Calculated properties

In5Cu2Mg4 in P2/m; r²SCAN; E_above_hull 22 meV per atom; cohesive energy per atom 2.53 eV/atom; density of states at the Fermi level 0.32 per eV per atom; bare linear specific-heat coefficient γb 8.4 mJ/(mol K²); ρ 5.84 g/cm³
post-perovskite PtCaO3; r²SCAN; Cv(50 K) 10.5 J/(mol K); Cv(100 K) 34.0 J/(mol K); Cv(200 K) 72.5 J/(mol K); Cv(298 K) 94.0 J/(mol K); Cv(600 K) 115.5 J/(mol K); Cv(1000 K) 121.0 J/(mol K)
Pd2ZrBaSb2 in P-3m1, +1.5% equibiaxial strain in (0001); PBEsol+DMFT; electronic specific heat coefficient Cel/T 4.920 mJ/(mol K²)
Sn2Hf6As in P-62m; r²SCAN; E_above_hull 0.0 meV per atom; cohesive energy per atom 5.86 eV/atom; density of states at the Fermi level 0.30 per eV per atom; bare linear specific-heat coefficient γb 6.48 mJ/(mol K²); ρ 12.17 g/cm³; heat of formation with spin-orbit effects included -0.581 eV/atom
B19 PtV; r²SCAN; E_above_hull 0.0 meV per atom; cohesive energy per atom 5.85 eV/atom; density of states at the Fermi level 0.48 per eV per atom; bare linear specific-heat coefficient γb 2.26 mJ/(mol K²); ρ 14.25 g/cm³; heat of formation with spin-orbit effects included -0.674 eV/atom
hexagonal tricobalt nitride (Co3N); PBEsol+DMFT; electronic specific heat coefficient Cel/T 44.60 mJ/(mol K²)
Pd6SrAs2 in P4/mmm; r²SCAN; E_above_hull 83 meV per atom; cohesive energy per atom 4.07 eV/atom; density of states at the Fermi level 0.61 per eV per atom; bare linear specific-heat coefficient γb 13.05 mJ/(mol K²); ρ 9.05 g/cm³
PtNi in Pm; r²SCAN; E_above_hull 37 meV per atom; cohesive energy per atom 5.26 eV/atom; density of states at the Fermi level 0.77 per eV per atom; bare linear specific-heat coefficient γb 3.60 mJ/(mol K²); ρ 15.84 g/cm³; heat of formation with spin-orbit effects included -0.085 eV/atom [expt.: PtNi (P4/mmm): formation enthalpy -19 kJ/mol (298 K, calorimetry); Pt0.5Ni0.5 (alloy, disordered fcc, Fm-3m): Sommerfeld coefficient 12.81 mJ/(mol K²) (polycrystal, disordered, low-temperature specific heat)]